Computed values

When Ga7AlTe2Se6 in P3m1 is calculated with HSE06+D3(BJ), the computed VBM–CBM gap is 1.51 eV. When the barium copper antimonide BaCuSb in P63/mmc (+1.5% biaxial strain in the (10-10) plane, other dimensions held) is calculated with HSE06 (remark: doubtful: the gap is so narrow that the bands may be crossed or inverted), the computed VBM–CBM gap is 0.14 eV. We ran GW (G0W0@r2SCAN) on the yttrium scandium aluminum nitride YScAl2N4 in P2/m (+2.4% biaxial strain in the (001) plane) and found that its computed VBM–CBM gap is 1.57 eV. Measurements on AgAlS2 (I-42d) find a band gap of 3.13 eV (single crystal, room-temperature gap). We ran HSE06 on silver aluminum sulfide in R-3m and found that its computed VBM–CBM gap is 2.62 eV. We ran HISS on InAl5P3Sb3 in P3m1 and found that its computed VBM–CBM gap is 0.56 eV. In experiments on CuSCN (R3m), the band gap is 3.6 eV (beta, hexagonal (rhombohedral), powder, UV-visible absorption). We ran HSE06 on 3R beta-copper(I) thiocyanate and found that its computed VBM–CBM gap is 3.53 eV. When the calcium magnesium molybdenum selenide CaMgMo6Se8 in P-1 is calculated with HSE06, the computed VBM–CBM gap is 1.78 eV. When Mg2Zn2SSe3 in R3m (on the lattice of Cd2Zn2SSe3) is calculated with r2SCAN, the computed VBM–CBM gap is 2.02 eV. When SrCdAsI in R-3m (+2% biaxial strain in the (0001) plane) is calculated with TASK, the computed VBM–CBM gap is 1.30 eV. We ran BLYP on RhNiCu2 in Pmm2 and found that its computed VBM–CBM gap is 0.00 eV. We ran r2SCAN on the cerium iron cobalt phosphide Ce2Fe3CoP4 in C222 and found that its computed VBM–CBM gap is 0.00 eV. When In4NSb3 in I222 (at 2 GPa) is calculated with PBEsol, the computed VBM–CBM gap is 0.00 eV.